DFT results

1. In2BiSbO4 (P2/m, monoclinic): SevenNet-0 (machine-learned potential) V/N 17.0 Å³/atom
2. MgIr2In (Fm-3m, cubic): r2SCAN+rVV10 V/N 15.7 Å³/atom
3. rhombohedral Bi2Se3 (R-3m): r2SCAN+rVV10 V/N 29.1 Å³/atom; vs lab value: volume = 28.38 Å³/atom (diffraction)
4. Ba5Sn2P6 (Pbam, orthorhombic): r2SCAN+rVV10 V/N 30.4 Å³/atom
5. GaBNAs (P-6m2): r2SCAN+D3(BJ) V/N 16.1 Å³/atom
6. AgAsS (Pnma): r²SCAN V/N 23.4 Å³/atom
7. NiAg2CuO4 (P2/m, monoclinic), -1% biaxial strain in the (001) plane: GGA-PBEsol (remark: doubtful) V/N 11.2 Å³/atom
8. K2LiGaF6 (Fm-3m): PET-MAD-S 1.6 (machine-learned potential) V/N 12.5 Å³/atom
9. YB2 (I4/mmm, tetragonal): PET-OMAD-S (machine-learned potential) V/N 15.0 Å³/atom; vs lab value: YB2 (P6/mmm): volume = 12.12 Å³/atom (diffraction)
10. Pd2ZrSb (P63/mmc): r²SCAN V/N 18.7 Å³/atom
11. Pb3SSe2 (P-3m1, trigonal): LDA V/N 26.2 Å³/atom
12. Ir5GaAl4 (P4/mmm): GGA-PBEsol V/N 13.4 Å³/atom